Computed values

We ran DFT-r2SCAN on Gd3O3N in Cmcm, No. 63 and found that its ρ_calc is 8.58 g/cm^3, its energy above the convex hull of competing phases is 93 meV atom⁻¹ and its cohesive energy of the solid is 6.70 eV/atom.

We ran DFT-PBEsol on WC-type zirconium monosulfide and found that its ρ_calc is 5.917 g/cm^3, its mean NN distance is 2.612 Å, its unit-cell edge length a is 3.414 Å, its unit cell dimension c is 3.428 Å and its mean distance between the zirconium site and the 6 closest atoms is 2.612 Å. Experimentally, it has a = 3.446, c = 3.445 Å (powder).